DFT results

compound; space group; theory; remark; result; experiment
AsBiN; #12; hybrid DFT (HSE06); -; "calculated min. direct gap 0.36 eV; calculated band gap in the presence of spin-orbit coupling 0.16 eV; calculated lowest direct energy gap with spin–orbit effects 0.35 eV"; -
LaO6SrTi2; #7; hybrid DFT (HSE06); -; calculated min. direct gap 1.25 eV; -
PtSSn; #29; hybrid DFT (HSE06); -; "calculated min. direct gap 1.23 eV; calculated band gap in the presence of spin-orbit coupling 1.03 eV; calculated lowest direct energy gap with spin–orbit effects 1.22 eV"; -
AsBiTe3; #11; r2SCAN+rVV10; -; "calculated min. direct gap 0.89 eV; calculated band gap in the presence of spin-orbit coupling 0.28 eV"; -
CoF7NiSc; #14; r2SCAN+U; -; calculated min. direct gap 3.99 eV; -
BrCs6H5; #12; r2SCAN+rVV10; -; calculated min. direct gap 3.15 eV; -
C11H16N2O2S; P-1; hybrid DFT (HSE06); -; "calculated min. direct gap 4.36 eV; calculated band gap in the presence of spin-orbit coupling 4.29 eV"; -
TlSiF5; Imm2; hybrid DFT (HSE06); -; "calculated min. direct gap 6.98 eV; calculated band gap in the presence of spin-orbit coupling 6.29 eV; calculated lowest direct energy gap with spin–orbit effects 6.73 eV"; -
InLiO4Pt; #74; hybrid DFT (HSE06); -; "calculated min. direct gap 3.39 eV; calculated band gap in the presence of spin-orbit coupling 3.39 eV; calculated lowest direct energy gap with spin–orbit effects 3.39 eV"; -
C13H8AgF3N4O3S2; #2; hybrid DFT (HSE06); -; "calculated min. direct gap 2.83 eV; calculated band gap in the presence of spin-orbit coupling 2.81 eV"; -
KPSSe2; #71; hybrid DFT (HSE06); -; "calculated min. direct gap 1.93 eV; calculated band gap in the presence of spin-orbit coupling 1.90 eV"; -
C16H22N8O; #5; hybrid DFT (HSE06); -; "calculated min. direct gap 4.16 eV; calculated band gap in the presence of spin-orbit coupling 4.08 eV"; -
HfN5TaZn3; #4; DFT (r2SCAN); -; calculated min. direct gap 3.31 eV; -
Cs2PbSe4Sn2; #12; hybrid DFT (HSE06); -; "calculated min. direct gap 1.31 eV; calculated band gap in the presence of spin-orbit coupling 1.09 eV; calculated lowest direct energy gap with spin–orbit effects 1.21 eV"; -
BaCoO4Si; #173; HSE06+D3; -; "calculated min. direct gap 4.53 eV; calculated density 4.71 g/cc; E_compound − E_competing phases 29 meV/atom"; -
AuCs2CuF8; #71; hybrid DFT (HSE06); -; "calculated min. direct gap 3.51 eV; calculated band gap in the presence of spin-orbit coupling 3.22 eV; calculated lowest direct energy gap with spin–orbit effects 3.23 eV"; -
Bi2MoO6; #14; hybrid DFT (HSE06); -; calculated min. direct gap 4.07 eV; -
CrGaO6Sb; #102; r2SCAN+U; -; "calculated min. direct gap 0.95 eV; calculated band gap in the presence of spin-orbit coupling 0.84 eV"; -
CoF4Sr; #140; hybrid DFT (HSE06); -; calculated min. direct gap 4.98 eV; -
Cl6KSrV; #163; r2SCAN+U+rVV10; -; calculated min. direct gap 1.66 eV; -
C14H34CuN4O18S2; #2; hybrid DFT (HSE06); -; calculated min. direct gap 3.80 eV; -
MoO3; #129; hybrid DFT (HSE06); -; "calculated min. direct gap 0.82 eV; calculated band gap in the presence of spin-orbit coupling 0.82 eV; calculated lowest direct energy gap with spin–orbit effects 0.82 eV"; "MoO3 (orthorhombic alpha-MoO3, Pnma): smallest direct gap 3.2 eV (nanostructure, diffuse reflectance spectroscopy); MoO3 (orthorhombic, Pnma): band gap 3.03 eV (powder, UV-vis diffuse reflectance)"
As2GeO7; #2; GW (G₀W₀@r2SCAN); -; "calculated min. direct gap 5.95 eV; quasiparticle residue at the top of the valence band 0.78; Z(CBM) 0.83; calculated band gap in the presence of spin-orbit coupling 5.87 eV; calculated lowest direct energy gap with spin–orbit effects 5.95 eV"; -
BrPb2Sb; #166; hybrid DFT (HSE06); -; calculated min. direct gap 0.09 eV; -
MoP2S2; P3m1; HSE06+D3; -; "calculated min. direct gap 2.13 eV; calculated density 4.18 g/cc; E_compound − E_competing phases 52 meV/atom"; -
Fe2Mg8O11; #21; hybrid DFT (HSE06); -; calculated min. direct gap 3.50 eV; -
AsCa2GaGe; #11; hybrid DFT (HSE06); -; "calculated min. direct gap 0.92 eV; calculated band gap in the presence of spin-orbit coupling 0.23 eV; calculated lowest direct energy gap with spin–orbit effects 0.92 eV"; -
(NH4)4(CO3)(HCO3)2·H2O; #42; hybrid DFT (HSE06); -; "calculated min. direct gap 6.71 eV; calculated band gap in the presence of spin-orbit coupling 6.71 eV"; -
Na2O4RaSi; #121; hybrid DFT (HSE06); -; calculated min. direct gap 5.23 eV; -
Na4Ca2SiP4; Cc; hybrid DFT (HSE06); -; "calculated min. direct gap 1.70 eV; calculated band gap in the presence of spin-orbit coupling 1.70 eV"; -
HKN3; #1; hybrid DFT (HSE06); -; "calculated min. direct gap 4.15 eV; calculated density 1.56 g/cc; E_compound − E_competing phases 39 meV/atom"; -
Dy2O7Pt2; #227; PBE0; 4f levels left out; calculated min. direct gap 4.44 eV; -